{"compound": "defect pyrochlore CsF6Fe2", "space_group": "Pnma, orthorhombic", "method": "r2SCAN+U", "elastic modulus c44 [GPa]": 31.1, "elastic modulus c55 [GPa]": 18.1, "elastic modulus c66 [GPa]": 26.2}
{"compound": "Sr-Pd-In compound SrPd2In", "space_group": "P63/mmc, hexagonal", "system": "(11-24) surface plane", "method": "r2SCAN meta-GGA", "work function φ [eV]": 3.44}
{"compound": "Ti-Mn-Al compound Ti3Mn4Al", "space_group": "P4/mmm, tetragonal", "method": "r2SCAN meta-GGA", "resistivity × MFP, worst axis [×10⁻¹⁶ Ω m²]": 160}
{"compound": "Ta-Nb-Pd compound Ta2Nb2Pd", "space_group": "I4/mmm, tetragonal", "method": "r2SCAN meta-GGA", "density of states at the Fermi level with spin-orbit coupling [per eV per atom]": 0.77}
{"compound": "Al3Cu2NiScZr2", "space_group": "Amm2, orthorhombic", "method": "r2SCAN meta-GGA", "⟨V_Bader⟩(Sc) [Å³]": 11.2, "⟨V_Bader⟩(Zr) [Å³]": 15.2, "⟨V_Bader⟩(Ni) [Å³]": 24.7, "⟨V_Bader⟩(Cu) [Å³]": 22.9, "⟨V_Bader⟩(Al) [Å³]": 11.5}
{"compound": "Fe3H (iron hydride)", "space_group": "P-4m2, tetragonal", "method": "r2SCAN meta-GGA", "bulk modulus K [GPa]": 165}
{"compound": "Au-Bi compound Au2Bi3", "space_group": "P21/m, monoclinic", "method": "r2SCAN+rVV10", "⟨V_Bader⟩(Au) [Å³]": 24.6, "⟨V_Bader⟩(Bi) [Å³]": 29.9}
{"compound": "Ni4AuSe8 (nickel gold selenide)", "space_group": "F-43m, cubic", "method": "r2SCAN meta-GGA", "first-neighbor distance r(Ni–Se) [Å]": 2.38, "first-neighbor distance r(Au–Se) [Å]": 2.49}
{"compound": "Pb4TiO6 (lead titanium oxide)", "space_group": "Cc, monoclinic", "method": "r2SCAN meta-GGA", "electron density-of-states effective mass [m0]": 2.9, "CB effective density of states at 300 K [cm⁻³]": 1.3e+20, "energy distance from the lowest conduction band to the next [eV]": 0.30, "hole effective mass mh* [m0]": 2.6, "density of states effective mass of holes [m0]": 4.4, "valence band effective density of states Nv at 300 K [cm⁻³]": 2.3e+20}
{"compound": "ordered Ba0.5Ca0.5PdZn", "space_group": "P-3m1, trigonal", "method": "r2SCAN meta-GGA", "reflectance at a wavelength of 450 nm [%]": 52, "reflectance at a wavelength of 550 nm [%]": 63, "reflectance at a wavelength of 633 nm [%]": 60, "reflectance at a wavelength of 650 nm [%]": 59}
{"compound": "TbFe4C (terbium iron carbide)", "space_group": "P6/mmm, hexagonal", "method": "r2SCAN+DMFT at 600 K with a fixed double counting", "remark": "4f levels left out", "DMFT luminous transmittance of a 10 nm thick metallic film [%]": 22, "paramagnetic gap from the DMFT optics calculation [eV]": 0.0, "DMFT optical conductivity integrated up to 0.5 eV, normalized to the band-structure value [%]": 89, "DMFT absorption coefficient at 5000 nm [per μm]": 28.6, "R(5000 nm) from DMFT [%]": 84, "DMFT solar absorptance of a flat surface [%]": 37.6}
{"compound": "Ni-Pt-Sn compound Ni5PtSn2", "space_group": "I4/mmm, tetragonal", "method": "r2SCAN meta-GGA", "number of electrons in occupied 3d states per Ni atom": 8.9, "mean energy of the filled nickel 3d states measured from the Fermi level [eV]": -1.62, "number of electrons in occupied 5d states per Pt atom": 9.0, "mean energy of the filled platinum 5d states measured from the Fermi level [eV]": -4.02, "number of electrons in occupied 5s states per Sn atom": 1.5, "mean energy of the filled tin 5s states measured from the Fermi level [eV]": -8.44}
{"compound": "ordered Sr0.2Ca0.8Pd", "space_group": "P4/mmm, tetragonal", "method": "r2SCAN meta-GGA", "density of electronic states at εF [per eV per atom]": 0.33}
{"compound": "gallium nitride", "system": "F_i migration, singly negative", "method": "RPA+ on HSE06's orbitals", "remark": "this method missed its lab check", "energy barrier to migration along [0 0 1] [eV]": 2.05}
{"compound": "Fe-Zn compound Fe3Zn4", "space_group": "P63/m, hexagonal", "method": "r2SCAN meta-GGA", "saturation magnetization [T]": 1.02, "degree of spin polarisation at the Fermi energy [%]": -19}
{"compound": "Mg-Ni-Pd-Zn compound MgNiPdZn", "space_group": "I-4m2, tetragonal", "method": "r2SCAN meta-GGA", "magnitude of e²qQ/h at the Ni site [MHz]": 9.42, "Ni NQR frequency ν_NQR (highest line) [MHz]": 4.71, "Vzz at the Pd nucleus [×10²¹ V/m²]": 4.49, "Pd-site field-gradient asymmetry parameter": 0.00, "magnitude of e²qQ/h at the Pd site [MHz]": 71.6, "Pd NQR frequency ν_NQR (highest line) [MHz]": 21.5}
{"compound": "La-Ni-Cu compound La3Ni2Cu3", "space_group": "P-62m, hexagonal", "method": "r2SCAN meta-GGA", "heat of formation [eV per atom]": -0.17}
{"compound": "Y-Hf-Ir compound YHf4Ir5", "space_group": "P4/mmm, tetragonal", "method": "r2SCAN meta-GGA", "unscreened Drude plasma energy [eV]": 4.82, "smallest principal Drude plasma energy ħω_p [eV]": 1.39, "lowest volume plasmon energy Ep [eV]": 15.73, "−ε1/ε2 at 633 nm": 0.16, "percentage of solar radiation absorbed by an opaque slab [%]": 42, "luminous transmittance of a 10 nm thick film [%]": 40}
{"compound": "Lu6WO12 (lutetium tungsten oxide)", "space_group": "R-3, rhombohedral", "system": "F_O defect, Wyckoff position 18f (0.03, 0.22, 0.4)", "method": "r2SCAN with HSE06 band edges", "E_ZPL (hole capture, initial charge 0) [eV]": 3.51, "structural relaxation energy after a defect of charge 0 captures a hole [eV]": 0.90, "mean energy of the phonons coupled to hole capture by a centre of charge 0 [meV]": 75, "HR factor S, lower limit (h⁺ capture, charge state 0)": 11.9, "classical activation barrier to radiationless hole capture at a centre of charge 0 [eV]": 1.91, "PL peak position for radiative hole capture by the 0 charge state [eV]": 2.62}
{"compound": "B12H12Hg2", "space_group": "P21/c, monoclinic", "method": "r2SCAN meta-GGA", "energy above the hull (EAH) [meV/atom]": 0.0, "cohesive energy [eV per atom]": 4.11, "mass density [g cm⁻³]": 3.24, "DFT+SOC formation energy [eV per atom]": -0.134}
{"compound": "Br5ClNbRb2", "space_group": "I4mm, tetragonal", "method": "r2SCAN+rVV10", "energy above the hull (EAH) [meV/atom]": 0.0, "cohesive energy [eV per atom]": 3.52, "mass density [g cm⁻³]": 4.09}
{"compound": "As2O6TiZn", "space_group": "Pm, monoclinic", "method": "r2SCAN meta-GGA", "V/N [Å³/atom]": 13.6}
{"compound": "ordered Mg0.5Zn0.5Te", "space_group": "I-42d, tetragonal", "system": "V_Zn defect", "method": "r2SCAN+rVV10 with HSE06 band edges", "remark": "further charges may be stable", "zero-phonon transition energy for electron capture by the q = -1 defect [eV]": 1.65, "reorganisation energy λ for electron capture by a centre of charge -1 [eV]": 0.38, "mean phonon energy ħω for electron capture at q = -1 [meV]": 20, "lower bound on the HR factor for electron capture at charge -1": 18.5, "classical ΔEb for nonradiative electron capture at charge -1 [eV]": 1.06, "photoluminescence peak energy for radiative recombination of a conduction-band electron with the defect in charge state -1 [eV]": 1.27}
{"compound": "MnNi2Zn2", "space_group": "C2/m", "method": "r2SCAN meta-GGA", "elastic modulus c11 [GPa]": 227, "elastic modulus c12 [GPa]": 135, "elastic modulus c13 [GPa]": 81.9, "elastic modulus c22 [GPa]": 193, "elastic modulus c23 [GPa]": 108, "elastic modulus c33 [GPa]": 251}
{"compound": "Ca2YSe3 (calcium yttrium selenide)", "space_group": "P-3m1, trigonal", "method": "r2SCAN+rVV10", "lightness (L*)": 31, "color coordinate a*": 5, "b*": -20, "CIE 1976 a,b chroma": 20}
{"compound": "beta-gallium oxide", "system": "C_O-Hf_Ga pair", "method": "PBE0", "transition level ε(-1/+1) measured from the VBM [eV]": 3.61}
{"compound": "RuRh6Pt", "space_group": "P4/mmm", "method": "r2SCAN meta-GGA", "wavelength at the reflectance minimum [nm]": 400, "reflectance at the dip [%]": 75}
{"compound": "SnIrS (tin iridium sulfide)", "space_group": "P21/c, monoclinic", "method": "HSE06 + SOC", "relaxation-time-normalized electrical conductivity of the undoped crystal at 600 K [×10¹⁸ per Ω m s]": 0.0054, "relaxation-time-normalized electrical conductivity of the undoped crystal at 900 K [×10¹⁸ per Ω m s]": 0.10}
{"compound": "Ni8Sb (nickel antimonide)", "space_group": "I4/mmm, tetragonal", "method": "r2SCAN meta-GGA", "V/N [Å³/atom]": 11.4}
{"compound": "GaAl2N3 (gallium aluminum nitride)", "space_group": "P4/nmm, tetragonal", "system": "under biaxial strain of +1.2% in the (110) plane", "method": "DD-RSH-CAM", "computed bandgap [eV]": 4.12, "experimental value": "GaAl2N3 (alloy, P63mc): band gap = 4.87 eV (film, optical transmittance and reflectance)"}
{"compound": "InGa5N6 (indium gallium nitride)", "space_group": "P3m1, trigonal", "method": "r2SCAN meta-GGA", "lowest optical-branch frequency at the BZ center (negative for an imaginary mode) [cm-1]": 62.87, "average lattice thermal conductivity at 300 K [W/m-K]": 92.03, "lattice thermal conductivity perpendicular to the c axis at 300 K [W/m-K]": 113.3, "isotropic average of the lattice thermal conductivity tensor at 300 K in the absence of isotopic disorder [W/m-K]": 107.0}
{"compound": "YbNiB4 (ytterbium nickel boride)", "space_group": "Pbam, orthorhombic", "method": "r2SCAN meta-GGA", "nearest-neighbour B–B distance [Å]": 1.71, "first-neighbor distance r(Ni–B) [Å]": 2.19, "first-neighbor distance r(Yb–B) [Å]": 2.54}